crystal  space group  system  experiment  method  volume per atom [Å³ per atom]
ordered Mg0.6Zn0.4O  Immm, orthorhombic  at 4 GPa  -  r2SCAN meta-GGA  9
Ba6Os2N6O  R-3, rhombohedral  -  -  r2SCAN+D3(BJ)  21
YBi2SbTe6  C2/m  -  -  r2SCAN+rVV10  35
CdV2O6  Pbcn  -  CdV2O6 (C2/m): volume = 12.01 Å³/atom (diffraction)  r2SCAN meta-GGA  11
ZrSnO4  P2/c  -  -  r2SCAN meta-GGA  12
LaBiRuO5  Pnma, orthorhombic  -  -  r2SCAN+rVV10  15
YCuSTe  P21/c  -  -  HSE06 hybrid DFT  22
ScGa6  P4/nbm, tetragonal  -  -  r2SCAN meta-GGA  18
Ca2VO3(AsO4)  Cm  -  -  r2SCAN meta-GGA  15
HfMoB2  Amm2, orthorhombic  -  -  r2SCAN meta-GGA  11
Fe3Co  P4/nmm  -  -  r2SCAN meta-GGA  12
W2Ge  P4/nmm, tetragonal  -  -  r2SCAN meta-GGA  15
Pd8AgSb2  Immm, orthorhombic  -  -  r2SCAN meta-GGA  17
Pd3Zn  Pm-3m  -  -  r2SCAN meta-GGA  15
elemental silver  Cm, monoclinic  -  Ag (Fm-3m): volume = 17.05 Å³/atom (293 K, diffraction)  r2SCAN+rVV10  18
SrMg3Pt2Ga2  P3m1, trigonal  -  -  r2SCAN meta-GGA  21
Ca3Ni2Ge8  Cmmm, orthorhombic  -  -  r2SCAN meta-GGA  19
YFeIn  C2/m  -  -  DFT (PBEsol)  20
Y8AgIn7O24  P-1, triclinic  -  -  r2SCANh  13
Ag3AlGa2O6  C2/m  +2% uniaxial strain along [001]  -  MS1  12
LaScSb  I4/mmm, tetragonal  -  -  vdW-DF-cx  28
Sc2SnSe5  C2/m  -  -  r2SCAN+rVV10  25
FrAl(NH2)4  P4/n, tetragonal  -  -  r2SCAN+rVV10  11
V5Mo  P2/m, monoclinic  -  -  r2SCAN+rVV10  14
Pt6GeSi2  Fmmm, orthorhombic  (001) plane strained biaxially by +1.6%  -  r2SCAN meta-GGA  16
Y5Mg13Cu5  Cmcm, orthorhombic  -  -  r2SCAN meta-GGA  22
AlCr2VO6  R3  -  -  r2SCAN meta-GGA  9
rhombohedral copper(I) ferrite  -  -  volume = 11.41 Å³/atom (diffraction)  BLYP  12
CuB6Se2  Aea2  -  -  r2SCAN meta-GGA  13
Nd7Pt3  P6_3mc, hexagonal  -  -  r2SCAN meta-GGA  29
HfSbTe  Immm  -  -  r2SCAN+rVV10  25
Sr2BiSbO6  R-3  at 8 GPa  -  DFT (PBEsol)  14